Computed values

compound, space group, method, remark, bulk-to-shear modulus ratio, vl [km/s], transverse sound velocity [km/s], average speed of sound [km/s], Debye temperature (ΘD) [K], theoretical minimum κL [W/m·K], experiment
trinickel phosphide (Ni₃P), "I4̄, tetragonal", DFT-r2SCAN, "metallic, and in good metals electrons carry most of the heat", 3.51, 6.15, 2.79, 3.15, 426, 1.4, -
HfCoCuSn, F-43m, DFT-r2SCAN, -, 3.13, 4.37, 2.07, 2.33, 278, 0.76, -
Sr2RuO4, I41/acd, DFT-r2SCAN, -, 2.24, 6.27, 3.32, 3.71, 462, 1.3, "Sr2RuO4 (I4/mmm): Debye temperature = 465 K (300 K, from elastic constants by resonant ultrasound spectroscopy)"
YPo, Fm-3m, r2SCAN+rVV10, "metallic, and in good metals electrons carry most of the heat", 3.67, 3.21, 1.44, 1.62, 153, 0.34, -
La₄Pd₂N, "C2/m, monoclinic", DFT-r2SCAN, "metallic, and in good metals electrons carry most of the heat", 2.82, 3.54, 1.74, 1.95, 198, 0.45, -
Na₃V(SO₄)₃, "P1̄, triclinic", r2SCAN+U, -, 1.92, 5.06, 2.81, 3.13, 403, 1.1, -
copper niobate (CuNb₂O₆), "P1̄, triclinic", DFT-r2SCAN, -, 2.08, 5.92, 3.21, 3.58, 460, 1.3, -
Co₆CuGa₅, "Immm, orthorhombic", DFT-r2SCAN, "metallic, and in good metals electrons carry most of the heat", 1.79, 5.52, 3.12, 3.47, 456, 1.3, -